Computed values

[r2SCAN+rVV10 with HSE06 band edges] AlCuSe4Sn (space group I-4), Co substituting for Sn: no. of unpaired electrons for defect charge +1 = 0.00, no. of unpaired electrons for defect charge 0 = 5, no. of unpaired electrons for defect charge -1 = 4, no. of unpaired electrons for defect charge -2 = 3
[r2SCAN with spin–orbit coupling] CrCu2S4Si (space group I-42m): m_orb(Cr) for M ∥ c = -0.039 Bohr magnetons
[r2SCAN+U] MnNb4O12 (space group P1), 300 K: intragranular κ_lat along the a axis (grain size 100 nm) = 3.5 W m⁻¹ K⁻¹, intragrain lattice thermal conductivity along b for a grain size of 100 nm = 3.5 W m⁻¹ K⁻¹, intragrain lattice thermal conductivity along c for a grain size of 100 nm = 2.7 W m⁻¹ K⁻¹
[DFT (LDA)] Ag2BaTe2 (space group I4/mmm): computed band-gap energy = 0.45 eV
[DFT-r2SCAN] Cs2KCdF5 (space group Immm): average QTAIM atomic volume of Cs = 34.2 Å3, average QTAIM atomic volume of K = 23.3 Å3, average QTAIM atomic volume of Cd = 13.7 Å3, average QTAIM atomic volume of F = 17.1 Å3
[r2SCAN+rVV10] TiN (100) [Fm-3m]/ScNiSb (100) [F-43m] interface (remark: this method failed a lab check: work of separation): interfacial work of separation = 1.76 J/m²
[DFT-r2SCAN] Sr2VO3(PO4) (space group Cm): high-frequency relative permittivity = 2.94, ionic part of the relative permittivity = 4.74, index of refraction = 1.71, birefringence = 0.039, normal-incidence reflectance below the band gap = 0.069, high-frequency polarizability α_∞ = 16.1 Å³ per formula unit
[DFT-r2SCAN] AcAmN2 (space group R-3m): E_form = -1.21 eV/atom
[DFT-r2SCAN] Fe8VZr3 (space group R3m): incompressibility = 139 GPa
[r2SCAN+rVV10] ClGaHgTe2 (space group Cm): cell volume per atom = 32.5 Å3/atom
[DFT-HSE06] Cu2HgS3SeSn (space group Cm): computed band-gap energy = 0.76 eV
[r2SCAN with HSE06 band edges] zinc-blende GeSi, Cu substituting for Si, Δμ at the growth limit of lowest defect ΔH_f (remark: further charges may be stable): formation energy with the Fermi level at midgap = 1.84 eV
[r2SCAN+D3(BJ)] Mo3SSe7Ti (space group Cm): D(E) averaged from about 0.4 eV below to about 0.4 eV above E_F = 0.319 states/eV per atom
[DFT-HSE06] Hg4S5Zn(100) slab (space group I-4m2), t_film = 8.1 Å: valence band maximum below the vacuum level = 6.09 eV
[SevenNet-0 (machine-learned potential)] O5Ta2 (space group C2/m), biaxially strained by +1% in the (100) plane (remark: doubtful: it relaxed to a cell whose proportions differ from the given one's by over 8%): cell volume per atom = 19.1 Å3/atom; vs experiment: unstrained O5Ta2 (Pmmm): volume = 12.73 Å³/atom (diffraction)
[DFT-PBEsol] C2CrN4Ti5 (space group P1), neutral H in an interstitial position, 24-atom supercell, referenced to the pure elements: E_form = 1.28 eV
[DFT-r2SCAN] SrZnO2 (space group R-3m): energy above hull (E_hull) = 138 meV per atom, E_coh per atom = 4.42 eV/atom, ρ = 4.10 g/cm³
[r2SCAN with HSE06 band edges] α-Zn2V2O7 (space group C2/c), N on O's site, site 8f at 0.22 0.27 0.36: luminescence band width at 300 K for capture of an electron by the defect with charge 0 = 0.63 eV
[DFT-r2SCAN] BiGdO3 (space group Cm): stiffness coefficient c46 = 0.9 GPa
[r2SCAN+rVV10] CrP4Rb6 (space group P6_3mc): E_form = -0.41 eV/atom
[r2SCAN+U] O7P2V2 (space group C2/m): Néel transition temperature = 23 K, magnetic transition temperature from mean-field theory (MFT) = 116 K, Weiss temperature = -115 K, width of the magnon spectrum = 14 meV, max. magnon speed = 5.0 km/s, spin-wave velocity along the slowest direction = 1.5 km/s
[DFT-HSE06] α-quartz SiO2 (space group P3221), Al on Si's site next to N on O's site: binding energy E_b for (Al_Si–N_O)• formed from Al_Si× + N_O• (positive means attraction) = 1.79 eV, binding energy E_b for (Al_Si–N_O)× formed from Al_Si× + N_O× (positive means attraction) = 1.60 eV, binding energy E_b for (Al_Si–N_O)′ formed from Al_Si′ + N_O× (positive means attraction) = -0.18 eV, binding energy E_b for (Al_Si–N_O)′′ formed from Al_Si′ + N_O′ (positive means attraction) = -2.04 eV
[r2SCAN+rVV10 shifted to the HSE06 gap] Na3La2PuSe6 (space group C2/m): refractive index n for 589 nm light polarised almost normal to the a–b plane = 2.20, refractive index n_b at 589 nm = 2.37, principal refractive index at 589 nm (3° from a) = 2.38
[r2SCAN+rVV10 shifted to the HSE06 gap] AmSn3I8 (space group P3m1): computed excess of the optical onset over the energy gap = 0.28 eV, direct optical absorption onset E_onset at 10 μm⁻¹ = 3.67 eV, linear absorption coefficient (direct transitions, 589 nm) = 3.2 per μm, theoretical maximum power conversion efficiency of a 0.5 μm thick solar cell from direct absorption = 23.5 %
[r2SCAN with HSE06 band edges] baghdadite (Ca3O9Si2Zr), Co substituting for Zr: charge-state transition level (-/2-) referenced to the VBM = 3.69 eV, charge-state transition level (-/2-) under the CBM = 2.64 eV, charge-state transition level (2-/3-) referenced to the VBM = 6.27 eV
[DFT-r2SCAN] Ag3MgSn (space group Cmcm): nearest-neighbour Ag–Ag distance = 2.88 Å, shortest Mg–Ag distance = 2.92 Å, shortest Ag–Sn distance = 2.96 Å
[DFT-r2SCAN] GeN4Sc2Zn (space group I-4): cell volume per atom = 12.8 Å3/atom
[DFT-r2SCAN] FePPd4Pt (space group P4/mmm): stiffness coefficient c11 = 270 GPa, stiffness coefficient c12 = 182 GPa, stiffness coefficient c13 = 138 GPa, stiffness coefficient c33 = 300 GPa, stiffness coefficient c44 = 70.7 GPa, stiffness coefficient c66 = 115 GPa
[DFT-r2SCAN] CuLuO2 (space group P6_3/mmc), Sr substituting for Lu, substitution level 1/8: lattice parameter a = 3.462 Å, cell parameter along the c axis = 11.43 Å, avg. dopant–NN distance (6 neighbors) = 2.432 Å, relative variation of the volume per atom = 2.446 %
[DFT-r2SCAN] AcH6Pd2Rb (space group C2/c): energy above hull (E_hull) = 61 meV per atom, E_coh per atom = 3.05 eV/atom, ρ = 5.15 g/cm³, ΔH_f (incl. SOC) = -0.400 eV/atom
[DFT-r2SCAN] Sc4InBiO (space group P21/m): D(E) averaged from about 0.4 eV below to about 0.4 eV above E_F = 0.768 states/eV per atom
[r2SCAN+U+rVV10] Cu5IrCl12 (space group C2/m): n(Cu 3d) per atom summed over filled states = 9.5, mean energy of the filled copper 3d states measured from the Fermi level = -3.85 eV, n(Ir 5d) per atom summed over filled states = 7.4, mean energy of the filled iridium 5d states measured from the Fermi level = -2.91 eV, n(Cl 3p) per atom summed over filled states = 5.4, mean energy of the filled chlorine 3p states measured from the Fermi level = -3.73 eV